Computed values

Within r²SCANh, o-YMnO3 is found to have a r2SCANh band gap of 1.27 eV and an offset of the lowest direct bandgap above the fundamental bandgap with the r2SCANh hybrid functional of 0.00 eV. Experimentally, YMnO3 (P63cm) has an optical gap of 1.35 eV (powder, absorption edge).
MnCr2O4 [Fd-3m] was studied in r²SCANh, where its r2SCANh band gap equals 3.43 eV and its offset of the lowest direct bandgap above the fundamental bandgap with the r2SCANh hybrid functional equals 0.00 eV. Experimentally, it has a band gap of 2.5 eV (single crystal, 10 K, optical conductivity onset from reflectivity).
lithium chromium sulfide (LiCrS2) [R3m] was studied in r²SCANh, where its r2SCANh band gap equals 2.28 eV and its offset of the lowest direct bandgap above the fundamental bandgap with the r2SCANh hybrid functional equals 0.21 eV.